Measured properties

When Pt3Y (ordered Cu3Au type, Pm-3m, 4 atoms per cell) is measured, the unit-cell volume is 67.67 Å³.
Researchers measured NaTaO3 (Pna21, 20 atoms per cell, diffraction) and found that its unit-cell volume is 234.8 Å³.
Researchers measured Nb5N6 (P63/mcm, 22 atoms per cell, diffraction) and found that its unit-cell volume is 242.4 Å³.
Researchers measured La4Cu6Mo9O36 (R3c, hexagonal axes, Z = 6, diffraction) and found that its unit-cell volume is 4821 Å³.